Simulation summary

* Zn2MgTeO6 in C2/c, monoclinic, Mg vacancy diffusion, ion charge: 2, path: the easiest: r2SCAN on a learned potential's paths migration energy 1.76 eV
* C16H14IN3S2 in P1, triclinic, at p = 6 GPa: B1WC calculated minimum direct energy gap 3.438 eV
* RhNiO2 in R-3m, rhombohedral: HSE06 size of the largest magnetic moment inside any nickel atomic sphere 1.50 μ_B, size of the largest magnetic moment inside any rhodium atomic sphere 0.90 μ_B, size of the largest magnetic moment inside any oxygen atomic sphere 0.11 μ_B
* C20H20Br4O8 in P-1: r2SCAN+rVV10 E above hull 264 meV/atom, cohesive energy of the solid 4.72 eV/atom, ρ 2.05 g/cm^3
* TaWMo3 in Cm, -2.4% biaxial strain in the (001) plane: EAM (force field) volume per atom 15.7 Å³/atom
* BaSe3 in P-421m, at 1 GPa: mTASK calculated band gap 2.02 eV; vs expt.: BaSe3 (P-421m) at ambient pressure: band gap 1.6 eV (powder, optical absorption edge)
* Ga2MgGeN4 in Pmm2, orthorhombic: AK13 average electron effective mass 0.25 m_e
* Ni2AcSi2 in C2/c, monoclinic: r2SCAN, from the Fermi surface mean free-carrier plasma frequency ωpl 3.40 eV
* AgKRbSb in P21/m, monoclinic, Sb-121 Mossbauer data: r2SCAN+rVV10 isomer shift at Sb nuclei (InSb standard) 1.10 mm/s, Mössbauer quadrupole coupling of antimony 4.06 mm/s, principal EFG component Vzz at the Sb site -9.26 ×10²¹ V/m², η of the EFG at Sb 0.73
* Cd4ZnS5 in R3m: the study of doping limits (r2SCAN, against HSE06's band edges) p-type doping limit above the VBM 0.00 eV, upper limit of the Fermi level under n-type doping, measured down from the CBM -0.54 eV
* NaAgGa2O4 in R-3m, 1 + 1 superlattice: LDA volume per atom 11.7 Å³/atom
* Ca3Ni2Ga9 in Immm: r2SCAN formation energy -0.48 eV/atom